| compound | symmetry | case | functional | remark | result | lab value |
|---|---|---|---|---|---|---|
| lutetium tellurate (Lu2TeO6) | P21212 | - | DD-r²SCANH with spin-orbit coupling | - | calculated band gap 6.3 eV | - |
| TmIrGe2 | Immm | - | r2SCAN meta-GGA | - | volume 19 Å³ per atom | - |
| rock-salt caesium fluoride | Fm-3m | at 3 GPa | DFT (PBEsol) | doubtful | mean linear thermal expansion coefficient at 300 K 18.40 10⁻⁶/K; mean Grüneisen parameter at 300 K 1.370 | CsF (Fm-3m) at ambient pressure: linear thermal expansion coefficient 32 10⁻⁶/K (298 K), Grüneisen parameter 1.49 (expansion) |
| NpOs2Al | Fm-3m | - | r2SCAN meta-GGA | - | density 16.06 g/cm³; energy above competing phases 117 meV/atom; cohesive energy 6.28 eV/atom; states at Fermi level 0.50 per eV per atom | - |
| 10 nm film of Ga19In17N36 doped with calcium | - | - | HSE06 with charge correction | - | level above the valence edge 0.5151 eV | - |
| Cs2MgI2Cl4 | P4/mmm | - | r²SCAN+rVV10 | - | density 3.33 g/cm³; energy above competing phases 36 meV/atom; cohesive energy 3.07 eV/atom | - |
| magnesium dicarbide (MgC2) | P42/mnm | - | HSE06 hybrid DFT | - | calculated least direct gap 3.99 eV | - |
| orthorhombic germanium(II) selenide | - | - | r²SCAN+rVV10 | - | density 5.32 g/cm³; energy above competing phases 29 meV/atom; cohesive energy 3.59 eV/atom | density 5.6 g/cm³, cohesive energy 642 kJ/mol (heats of formation) |
| GdZnIn | P63/mmc | - | r2SCAN meta-GGA | - | density 8.15 g/cm³; energy above competing phases 30 meV/atom; cohesive energy 3.16 eV/atom; states at Fermi level 0.43 per eV per atom | - |
| CsPaO3 | Fd-3m | (100) slab | r²SCAN+rVV10 | - | surface ionization energy 5.4 eV | - |
| gamma-cuprous iodide | - | - | GFN1-xTB (tight binding) | - | volume 30 Å³ per atom | volume 27.74 Å³/atom (diffraction) |
| BaLa2CoS5 | I4/mcm | - | r2SCAN meta-GGA | - | density 4.86 g/cm³; cohesive energy 5.35 eV/atom | - |
| Li7Si2 | R-3m | - | DFT (PBEsol) | - | formation energy -0.2 eV per atom | - |
| beta-quartz silicon(IV) oxide | - | +2.4% [1-100] uniaxial strain | HSE06@PBE | - | calculated smallest direct gap 7.578 eV | unstrained SiO2 (P42/mnm): optical gap 8.75 eV (single crystal, 290 K, optical absorption threshold) |
| ZrTiSe4 | P2/m | - | HSE06+D3 | - | volume 22 Å³ per atom | volume 23.13 Å³/atom (diffraction) |
| Co7Ga | P-6m2 | - | r2SCAN meta-GGA | - | net magnetic moment 1.5 μB per atom | - |